Simulation summary

Task: estimate the optB86b-vdW result for B2 IrAl (Pm-3m) (-0.5% biaxial strain in the (001) plane).
Answer: V/N 13.5 Å3/atom

Q: What does r2SCAN give for MoP (P-6m2)?
A: The formation energy from the elements is -0.71 eV per atom.

Task: estimate the r2SCAN result for ZrNa2Se3 (C2/m).
Answer: density 4.32 g/cc and E_coh 4.12 eV per atom

Task: estimate the r²SCAN+rVV10 result for InRbCs2Cl6 (R3).
Answer: density 3.22 g/cc, signed distance to the hull of all other phases (positive above) 51 meV atom⁻¹ and E_coh 3.30 eV per atom

Task: estimate the PET-MAD-S 1.6+D3(BJ) (machine-learned potential) result for AlBN2 (P-4m2) (sheared by +1.5% between the [001] and [100] axes).
Answer: energy relative to the unstrained structure 1.303 meV atom⁻¹ and stress in shear 3.475 GPa

Q: What does r²SCAN+rVV10 give for Sr2Mg2P2Te (R-3m)?
A: The formation energy from the elements is -1.38 eV per atom.

Task: estimate the PBEsol result for sinoite (disilicon dinitride oxide).
Answer: lattice constant a 8.931 Å, cell parameter along the b axis 5.521 Å, c 4.868 Å, density 2.773 g/cc, mean nearest-neighbour distance 1.671 Å and d_min(Si–first shell) 1.633 Å
When Si2N2O (Cmc21) is measured, a = 8.891, b = 5.478, c = 4.83 Å (diffraction, on the paper's own axes) and the density is 2.84 g/cm³ (sinoite, calculated from X-ray cell).

Task: estimate the r²SCAN+U result for OsFe2O6 (P-31m).
Answer: bulk modulus K 234 GPa

Task: estimate the r²SCAN+rVV10 result for Sr8H8I5Br3 (Pm).
Answer: magnetic moment 0.00 Bohr magnetons per atom

Task: estimate the r²SCAN with the coupling to phonons result for ScCu2Al (Fm-3m).
Answer: electronic heat capacity coefficient γel (r2SCAN functional) 4.46 mJ/(mol K²)

Task: estimate the r2SCAN result for Pb6TlS7 (P-1).
Answer: magnetic moment 0.00 Bohr magnetons per atom

Q: What does r²SCAN+rVV10 give for Cs4MoO6 (C2)?
A: The density is 4.31 g/cc, the signed distance to the hull of all other phases (positive above) is 60 meV atom⁻¹ and the E_coh is 4.25 eV per atom.

Q: What does PBEsol give for CsCl-type cesium bromide (Pm-3m)?
A: The bulk modulus K is 16 GPa.
As measured, it has a bulk modulus of 15.93 GPa (cesium chloride, single crystal, from stiffness constants).

Task: estimate the HSE06+D3 result for BiK2O2Cl (P2/c).
Answer: computed Eg^dir 3.09 eV, density 4.29 g/cc and signed distance to the hull of all other phases (positive above) 74 meV atom⁻¹

Q: What does r²SCAN+rVV10 give for KLiBeO2 (Pbcm)?
A: The computed band gap Eg is 3.41 eV.

Task: estimate the PBE result for AlRuZrSc (F-43m).
Answer: formation energy from the elements -0.48 eV per atom